Formula & Space group & Case & Functional & Remark & Result & experiment \\
\hline
NaCl(100)/PtP₂(110) heterojunction, lattice match 2 & - & - & r2SCAN+rVV10 with HSE06 band edges & - & VBO (NaCl relative to PtP₂) -2.56 eV; CBO (NaCl relative to PtP₂) 2.37 eV & - \\
tetragonal CaIn₇Pd₂ & I4/mmm, tetragonal & - & DFT-r2SCAN & - & B_0 65 GPa & - \\
monoclinic C₁₅H₁₆Br₂Cl₂O₄V & P2/c, monoclinic & - & r2SCAN+rVV10 & - & calculated direct gap E_g^dir 2.05 eV & - \\
orthorhombic FeHfSi₂ & Immm, orthorhombic & - & DFT-r2SCAN & - & calculated E_gap 0.00 eV & - \\
orthorhombic NiPr & Cmcm, orthorhombic & - & DFT-r2SCAN & - & cell volume per atom 22.2 Å³/atom & volume = 22.06 Å³/atom (diffraction) \\
rhombohedral Bi₆O₁₂W & R3̄, rhombohedral & F-for-O substitution, 18f (0.04, 0.17, 0.88), growth conditions giving the lowest defect formation energy & r2SCAN+rVV10 with HSE06 band edges & further charges may be stable & defect formation energy ΔH_D,q (q = +1, E_F = E_V) -1.66 eV & - \\
AlB2-type MnB2 & P6/mmm & - & DFT-r2SCAN & - & net magnetization 0.00 μB per atom & saturation moment per atom = 0.0833 μB (AlB2 type, bulk magnetic measurements) \\
tetragonal CuPd₂Ti & I4/mmm, tetragonal & - & optB88-vdW & - & cell volume per atom 14.4 Å³/atom & - \\
orthorhombic CdCsF₆Zn & Imma, orthorhombic & - & DFT-HSE06 & - & calculated band gap in one spin channel 6.62 eV & - \\
NbMnAs2 & Pnma & - & DFT-r2SCAN & - & electronic density of states at the Fermi level N(E_F) 0.26 per eV per atom & - \\
amorphous In49Zn22Sn17W12 oxide & - & - & r2SCAN+rVV10 & a learned potential made the glass & gravimetric density 6.710 g/cm^3; Young's modulus of elasticity 97.488 GPa; average cation coordination 5.373; average bond length 2.076 angstrom; ΔE_form -1.836 eV per atom & - \\
cubic SZn & F4̄3m, cubic & diffusion of Zn-site Al via Zn vacancies, zinc-blende, charge state -1 & DFT-r2SCAN & - & 3D migration barrier 1.51 eV; peak energy of the highest guest-atom jump 1.51 eV & - \\